First-principles data

r2SCAN+rVV10 gives tetragonal F3OOs in P42/mnm a magnetic moment of 0.00 μB per atom.

PBEsol+DMFT at 600 K with a fixed double counting gives tetragonal AsFeLi in P4/nmm (double counting: fixed, kelvin: 600) a magnetic-ion contribution to the states at the poorer edge of the DMFT gap (0 if there is no gap or a wide band sets it) of 0.0 %.

DFT-PBE predicts that tetragonal Cs2Ge2Se5Si in P-421m has an E_f of -0.70 eV atom⁻¹.

DFT-r2SCAN gives hexagonal Mg2N3YZn in P63/mmc an electronic contribution to the dielectric constant from r2SCAN of 6.36.

r2SCAN+rVV10 gives monoclinic K2S3Zr in C2/c a mass density of 2.59 g/cm3, an energy above the convex hull of competing phases of 24 meV per atom and an atomisation energy per atom of 4.56 eV atom⁻¹.

DFT-HSE06 gives trigonal ordered MgS0.5Te0.5 in P3m1 a calculated bandgap energy of 2.46 eV.

r2SCAN+rVV10 gives triclinic AsRb3Te3 in P-1 a mass density of 4.17 g/cm3, an energy above the convex hull of competing phases of 41 meV per atom and an atomisation energy per atom of 2.72 eV atom⁻¹.

DFT-PBE gives NaI in Fm-3m a conduction-band effective mass of 0.27 m_0.

DFT-r2SCAN gives FeNiB2 in C2/m a DOS within ~0.4 eV of E_F of 0.396 states/eV per atom, a spin polarisation of the electronic states near the Fermi level of -11.09 % and a largest local magnetic moment (spin contribution) of 1.227 Bohr magnetons.

DFT-PBEsol gives cubic ordered Rb0.25K0.75H in Pm-3m a conduction-band effective mass of 0.50 m_0.

DFT-r2SCAN predicts that monoclinic CaPtSi in P21/c has an average volume per atom of 19.9 Å3/atom.

DFT-r2SCAN predicts that cubic In2LiNi in Fm-3m has a volume-normalized absorption cross-section of a small spherical particle in water, averaged over λ = 700–1350 nm of 8.0 μm² per μm³ and a volume-normalized absorption cross-section of a small spherical particle in water, averaged over λ = 400–700 nm of 13.9 μm² per μm³.

DFT-r2SCAN gives rhombohedral N2NbZr in R-3m a mass density of 7.76 g/cm3, an energy above the convex hull of competing phases of 100 meV per atom and a DOS at the Fermi level of 0.35 per eV per atom.

DFT-PBE gives the B2 AlNi(110) surface in Pm-3m (10.2 Å thick layer) a ⟨d_NN⟩ of 2.464 angstrom, a slab thickness between the outermost nuclei of 8.315 angstrom and a smallest interatomic separation of 2.420 angstrom.

phonons alone in PBEsol, at 300 K gives trigonal Ca2N in P-3m1 an electron mean free path at 300 K of 33.4 nm.

phonons alone in PBEsol, at 300 K gives orthorhombic CuNiZn in Imm2 an electron mean free path at 300 K of 21.6 nm.

LAK gives C15 Al2Y an average volume per atom of 20.4 Å3/atom.

DFT-r2SCAN predicts that rhombohedral Au12K3Si4 in R3m has a mass density of 8.78 g/cm3, an atomisation energy per atom of 3.42 eV atom⁻¹ and a DOS at the Fermi level of 0.22 per eV per atom.

DFT-PBEsol predicts that a neutral Rh(Se) center in tetragonal CuRh2Se4 in I41/amd (28-atom simulation cell) has an average displacement of first-nearest-neighbor atoms away from the defect site of 0.055 angstrom and a largest atomic shift in the host crystal of 0.116 angstrom.

DFT-PBE gives the (0001) surface of PbTi3 in P63/mmc (9.4 Å film) a work function of 4.23 eV.

DFT-r2SCAN gives orthorhombic H2NiPr in Cmcm a mass density of 6.47 g/cm3 and a DOS at the Fermi level of 0.276 per eV per atom.

DFT-r2SCAN gives Mn4TaS8 in P1 (remark: the magnetic order is undecided) a maximum local magnetic moment of 4.07 Bohr magnetons, a magnetisation μ_0M of 0.41 T, a magnitude of the spin polarization at the Fermi level of 74 % and a magnetic energy difference ΔE = E_other − E_FM (lowest-energy other order) of -18.6 meV per magnetic atom.

DFT-PBEsol gives cubic ordered Sc0.5In0.5N in Fd-3m a conduction-band effective mass of 0.27 m_0.

RPBE gives CrB-type BNb an average volume per atom of 11.6 Å3/atom. In the lab, it shows a volume of 11.39 Å³/atom (diffraction).